Calculated properties

[DFT (r2SCAN)] La₄CNCl₂ (#10): calculated band gap E_g = 0.00 eV
[DFT (PBEsol)] Cs₂SnBr₄I₂ (#139), at the lattice parameters of Cs₂SnCl₄I₂: calculated band gap E_g = 0.35 eV; vs experiment: Cs2SnBr4I2 (alloy, Fm-3m): optical gap = 1.63 eV (film, UV-vis-NIR absorption edge)
[PBEsol+DMFT] Nb4Fe5Ge (P4/mmm): maximum long-time d-shell magnetic moment in the paramagnetic phase = 1.079 μ_B, max. d-shell μ_inst = 1.989 μ_B, QP mass enhancement = 2.519
[r2SCAN+rVV10] Sr₂PtSb₂ (#12): wavelength at the reflectance minimum = 630 nm, R_min at the reflectivity dip = 36 %
[r2SCAN+rVV10] RbHoSiSe4 (P21/m): electron band mass = 0.76 mₑ
[PET-OMat-S (machine-learned potential)] TiPdSi (#186): minimum optical phonon frequency ω_min at the Γ point (imaginary modes negative) = 115.2 cm-1
[DFT (r2SCAN)] CsIn₃O₅ (#62), (100) surface: surface energy = 0.75 J/m²
[DFT (r2SCAN)] Y₃AgSnS₇ (#173): distance to the convex hull = 41 meV per atom, E_coh = 4.87 eV per atom, mass density = 4.59 g/cm³, formation energy with SOC = -1.606 eV per atom